Calculated properties

compound; space group; system; observed; functional; remark; result
TlGa(SeO4)2; C2/m; -; -; r2SCAN shifted to the HSE06 gap; -; "absorption threshold for vertical transitions at α = 1 μm⁻¹ 4.86 eV; computed absorption onset relative to the band gap 0.30 eV; absorption threshold for vertical transitions at α = 10 μm⁻¹ 5.48 eV; direct optical absorption coefficient α at λ = 589 nm 0.00 per μm; limiting efficiency of a 0.5-micrometre-thick solar cell based on the direct absorption spectrum 0.0 %"
Au5ZnSb; P4/mmm; -; -; DFT-r2SCAN; -; "bare conduction-electron plasma energy E_p 7.00 eV; lowest of the three principal unscreened plasma energies 6.80 eV; plasmonic quality factor −ε_1/ε_2 at 633 nm 1.3; total solar absorptance of an opaque surface 21 %; daylight transmission at 10 nm thickness 29 %; spectral width of the indefinite-permittivity range 0.00 eV"
SrHfTe3; C2/m; temperature: 300 K; -; r2SCAN+rVV10; -; "median group velocity of heat-carrying phonons along the direction of highest thermal conductivity 1.2 km s⁻¹; κ-weighted median phonon lifetime for transport along the most conductive direction 15 ps"
Ba2SrYSe4; P2/m; -; -; r2SCAN+rVV10; -; "plasma frequency ω_p 3.19 eV; v_F,rms 6.85 ×10⁵ m/s; ρ_0λ product 33.4 ×10⁻¹⁶ Ω m²; lowest Drude plasma frequency 2.99 eV; maximum plasma frequency 3.36 eV; ρλ product along the best axis 30.9 ×10⁻¹⁶ Ω m²"
Na2PtTe2; Cmc21; gap: own, wavelength: 365, period: 100, width: 30, height: 150; -; Meep, on r2SCAN+rVV10; -; "wire-grid polarization extinction ratio (PER) at 365 nm 18.9 dB; TM transmittance of the wire grid at 365 nm 68 %"
CaLaMg; P4/nmm; -; -; DFT-r2SCAN; -; "EFG asymmetry parameter η at the Ca site 0.00; principal EFG component V_zz at the La site 2.53 ×10²¹ V/m²; EFG asymmetry parameter η at the La site 0.00"
RbNa2BO3; Pmmn; Pr_Na defect, in the growth limit that most favours this defect; -; r2SCAN with HSE06 band edges; further charges may be stable; "defect formation energy of the +2 charge state for E_F at the valence band edge -3.61 eV; defect formation energy of the +1 charge state for E_F at the valence band edge -0.05 eV; defect formation energy of the 0 charge state for E_F at the valence band edge 4.60 eV"
strontium pentafluoroaluminate; C2/c; -; -; DFT-r2SCAN; -; "Al quadrupolar coupling constant C_Q (absolute value) 10.2 MHz; highest Al NQR frequency 2.76 MHz"
film of cubic rubidium calcium fluoride (110) on cuprite cuprous oxide (110); -; -; -; r2SCAN+rVV10; -; closest atomic contact across the interface 1.84 Å
(001) gamma′-Cu3Al surface; -; outermost layer 2 Cu, subsurface CuAl; -; DFT-r2SCAN; -; work function φ 4.77 eV
TaNbAsSb; Cm; -; -; PET-MAD-S 1.6 (machine-learned potential); -; bulk elastic modulus 145 GPa
Ti2VCo3; P-3m1; -; -; DFT-r2SCAN; -; bulk elastic modulus 173 GPa
barium iodate; C2/c; -; -; DFT-r2SCAN; -; "C44 19.6 GPa; C55 16.2 GPa; C66 23.0 GPa; C15 4.5 GPa; C25 -4.8 GPa; C35 9.5 GPa"
TaWB; Cmcm; (001) surface, ending in half a plane of TaWB over TaWB; -; DFT-r2SCAN; -; surface energy γ 4.04 J m⁻²
La2Pd4ZnGa3; P-4m2; -; -; DFT-r2SCAN; -; "imaginary part of the dielectric constant due to interband transitions at 0.5 eV 92; imaginary part of the dielectric constant due to interband transitions at 0.75 eV 52; imaginary part of the dielectric constant due to interband transitions at 1 eV 33; imaginary part of the dielectric constant due to interband transitions at 1.25 eV 24; imaginary part of the dielectric constant due to interband transitions at 1.5 eV 16; imaginary part of the dielectric constant due to interband transitions at 2 eV 13"
tungstia; Pbcn; under uniaxial strain of +1.2% in the [001] direction; -; DFT-PBEsol; -; "energy relative to the unstrained structure 0.046 meV atom⁻¹; uniaxial stress σ (positive in tension) 0.021 GPa"
Y3In; Pm-3m; -; -; DFT-r2SCAN; -; "color coordinate L* 78; a* coordinate in CIELAB color space 3; CIE b* 14; C* value in CIELAB color space 14"
(100) ordered Ga0.6Al0.4P surface; C2; 12.9 Å slab; -; r2SCAN+D3(BJ); -; E_vac − E_CBM 3.52 eV
SmRh; Pm-3m; -; -; DFT-r2SCAN; -; "absorption cross section per particle volume (C_abs/V) for a small sphere immersed in water, 400 to 700 nm 18 μm²/μm³; absorption cross section per particle volume (C_abs/V) for a small sphere immersed in water, 700 to 1350 nm 6.5 μm²/μm³"
silver metaniobate; R3c; -; -; DFT-r2SCAN; -; "average Ag Bader charge 0.72 e; average Nb Bader charge 2.87 e; average O Bader charge -1.20 e"
(010) HfTaNiSi2 surface; C2/m; 5.7 Å slab; -; DFT-HSE06; doubtful: it includes the strain energy of another functional's geometry; surface energy γ 2.64 J m⁻²
Ba2LaNbO6; C2/m; -; static permittivity 45 (Hakki-Coleman resonator); r2SCAN+D3(BJ); -; ε_s 44.4
Sr2PtCuGa4; Amm2; -; -; DFT-r2SCAN; -; "λ_dip (reflectance) 490 nm; reflectivity at the dip wavelength 43 %"
LaSc2Ga3; P4/mmm; -; -; DFT-r2SCAN; -; resistivity–mean free path product along the worst axis 63.5 ×10⁻¹⁶ Ω m²